Simulation summary

When hexagonal potassium sodium arsenide (K2NaAs) [P6_3/mmc] is calculated with r²SCAN+rVV10, the volume is 32 Å³ per atom. We ran r²SCAN+U on cubic calcium iron vanadium oxide (Ca6Fe7V3O24) [I-43d] and found that its volume is 12 Å³ per atom. We ran DFT (r2SCAN) on tetragonal Sc5HfIn4 intermetallic [P4/mmm] and found that its volume is 22 Å³ per atom. When monoclinic Ga3InN3Sb [Cm] (-2.4% isotropic strain within the (001) plane) is calculated with DFT (r2SCAN), the volume is 18 Å³ per atom. When orthorhombic La3Cu intermetallic [Pnma] is calculated with DFT (r2SCAN), the volume is 32 Å³ per atom. When trigonal ReTa2S4Se2 [P3m1] is calculated with r²SCAN+D3(BJ), the volume is 20 Å³ per atom. We ran r²SCAN+rVV10 on SnSe [P3m1] (+2.4% biaxial strain in the (0001) plane) and found that its volume is 31 Å³ per atom. Measurements on unstrained SnSe (Fm-3m) find a volume of 27.27 Å³/atom (diffraction). We ran hybrid DFT (HSE06) on SrLa2TiO6 [R-3] and found that its volume is 15 Å³ per atom.